BaYAgSe3 (space group Cmcm) by r2SCANh → theoretical Eg (direct) 2.50 eV, theoretical band gap including spin-orbit coupling 2.12 eV, density ρ 5.81 g/cm³, energy above the convex hull of competing phases -15 meV atom⁻¹
Tl₅AuBr₈ (space group I-4) by r2SCAN+rVV10 → theoretical Eg (direct) 0.50 eV, theoretical band gap including spin-orbit coupling 0.29 eV
monoclinic double perovskite Sr₂InNbO₆ by hybrid DFT (HSE06) → theoretical Eg (direct) 5.43 eV, theoretical band gap including spin-orbit coupling 5.27 eV
CsDySnI6 (space group P312) by hybrid DFT (HSE06) (remark: 4f levels left out) → theoretical Eg (direct) 3.45 eV, theoretical band gap including spin-orbit coupling 3.19 eV, theoretical direct band gap with SOC 3.19 eV
DyCoH₆ (space group R-3m) by hybrid DFT (HSE06) (remark: 4f levels left out) → theoretical Eg (direct) 3.49 eV
MgBeInAsTe2 (space group P63mc) by hybrid DFT (HSE06) → theoretical Eg (direct) 1.99 eV, theoretical band gap including spin-orbit coupling 1.77 eV
Fr₂Np₂O₇ (space group C2/m) by hybrid DFT (HSE06) → theoretical Eg (direct) 3.14 eV
Be2GeS4 (space group I-42m) by hybrid DFT (HSE06) → theoretical Eg (direct) 3.84 eV, theoretical band gap including spin-orbit coupling 3.10 eV
C₆H₆N₄O₂ (space group P-1) by r2SCAN+rVV10 → theoretical Eg (direct) 2.76 eV
Ag₃Mg(AsO₄)₂ (space group P1) by hybrid DFT (HSE06) → theoretical Eg (direct) 1.32 eV
SrO₃ (space group Aea2) by hybrid DFT (HSE06) → theoretical Eg (direct) 4.48 eV
C₁₆H₁₄N₄O₅ (space group P-1) by hybrid DFT (HSE06) → theoretical Eg (direct) 3.46 eV, theoretical band gap including spin-orbit coupling 3.41 eV
Na₄SnGeBr₂Cl₆ (space group Pm) by r2SCAN+rVV10 → theoretical Eg (direct) 3.28 eV
CrOCl (chromium(III) oxychloride) (space group Pmmn) by vdW-DF-cx → theoretical Eg (direct) 1.25 eV; vs experiment: band gap = 2.8 eV (bulk)
CrTiO4 (space group Cc) by hybrid DFT (HSE06) → theoretical Eg (direct) 1.82 eV, density ρ 4.68 g/cm³, energy above the convex hull of competing phases 97 meV atom⁻¹
BaSm₂Se₄ (space group Pnma) by hybrid DFT (HSE06) (remark: 4f levels left out) → theoretical Eg (direct) 2.07 eV
CsZn₂SbBr₈ (space group R-3) by hybrid DFT (HSE06) → theoretical Eg (direct) 3.64 eV, theoretical band gap including spin-orbit coupling 3.29 eV, theoretical direct band gap with SOC 3.31 eV
PbTa₂V₂O₁₁ (space group R-3m) by GW (G0W0@r2SCAN) → theoretical Eg (direct) 4.56 eV, quasi-particle pole strength at the valence band top 0.74, Z(CBM) 0.77, theoretical band gap including spin-orbit coupling 4.45 eV, theoretical direct band gap with SOC 4.46 eV; vs experiment: PbTa2V2O11 (Cm): band gap = 2.24 eV (powder, UV-vis diffuse reflectance)
Rb2Tl3I5 (space group C2/m) by r2SCAN+rVV10 → theoretical Eg (direct) 2.90 eV, theoretical band gap including spin-orbit coupling 2.42 eV
BaBiO₃ (barium bismuthate) (space group Pnnm) by hybrid DFT (HSE06) → theoretical Eg (direct) 1.70 eV
pyrochlore Y₂V₂O₇ by hybrid DFT (HSE06) → theoretical Eg (direct) 2.28 eV
Na₃PdCr₂Se₆ (space group C2/m) by hybrid DFT (HSE06) → theoretical Eg (direct) 0.84 eV
Sc2TiO5 (space group Pnma) by hybrid DFT (HSE06) → theoretical Eg (direct) 4.91 eV
MnScCl₅ (space group C2/c) by hybrid DFT (HSE06) → theoretical Eg (direct) 4.66 eV
ZnGe₂Cl₆ (space group C2/c) by hybrid DFT (HSE06) → theoretical Eg (direct) 4.00 eV, theoretical band gap including spin-orbit coupling 3.95 eV
CsErCdSe3 (space group Cmcm) by hybrid DFT (HSE06) (remark: 4f levels left out) → theoretical Eg (direct) 3.14 eV
C₁₃H₂₄OS₂ (space group P2₁) by hybrid DFT (HSE06) → theoretical Eg (direct) 5.79 eV, theoretical band gap including spin-orbit coupling 5.70 eV
Eu2(C2O4)(HPO3)2·4H2O (space group P-1) by DFT (r2SCAN) → theoretical Eg (direct) 0.55 eV
LaInO₃ (lanthanum indate) (space group Imma) by DFT (r2SCAN) → theoretical Eg (direct) 3.41 eV
Hg₃P₂ (mercury(II) phosphide) (space group R-3m) by hybrid DFT (HSE06) → theoretical Eg (direct) 2.15 eV, theoretical band gap including spin-orbit coupling 1.57 eV
KTlCdF6 (space group P312) by hybrid DFT (HSE06) → theoretical Eg (direct) 5.31 eV, theoretical band gap including spin-orbit coupling 5.11 eV, theoretical direct band gap with SOC 5.29 eV
Tl₆PoO₆ (space group R-3) by hybrid DFT (HSE06) → theoretical Eg (direct) 2.16 eV, theoretical band gap including spin-orbit coupling 2.05 eV, theoretical direct band gap with SOC 2.13 eV